Q: What unit cell volume has been measured for Zn2TiO4 (spinel, Fd-3m, Z = 8)?
A: 608 Å³.

Task: give the experimental result for BaY2NiO5 (Immm, Z = 2, diffraction).
Answer: unit cell volume 245 Å³

Q: What unit cell volume has been measured for CdSe (cubic, F-43m, Z = 4)?
A: 225 Å³.

Task: give the experimental result for MnO (cubic, Fm-3m, 8 atoms per cell, powder, 298 K, X-ray diffraction).
Answer: unit cell volume 88 Å³

Q: What unit cell volume has been measured for Lu (P63/mmc, 2 atoms per cell, diffraction)?
A: 59 Å³.

Q: What unit cell volume has been measured for Ta4Ni2C (eta (filled Ti2Ni type), Fd-3m, Z = 16)?
A: 1560 Å³.

Q: What unit cell volume has been measured for C9H11NO3 (P1, 24 atoms per cell, 173 K, diffraction)?
A: 224 Å³.

Task: give the experimental result for ZnSnAs2 (chalcopyrite, I-42d, 16 atoms per cell, 298 K).
Answer: unit cell volume 401 Å³

Task: give the experimental result for UAl3 (Pm-3m, Z = 1, powder, 293 K, X-ray diffraction).
Answer: unit cell volume 78 Å³

Q: What unit cell volume has been measured for Ti2Cd (I4/mmm, Z = 2, powder, X-ray diffraction)?
A: 110 Å³.

Task: give the experimental result for Zn (hcp (Mg type), P63/mmc, 2 atoms per cell, 298 K).
Answer: unit cell volume 30 Å³

Task: give the experimental result for PrNb3O9 (P21/c, Z = 4, 293 K, diffraction).
Answer: unit cell volume 668 Å³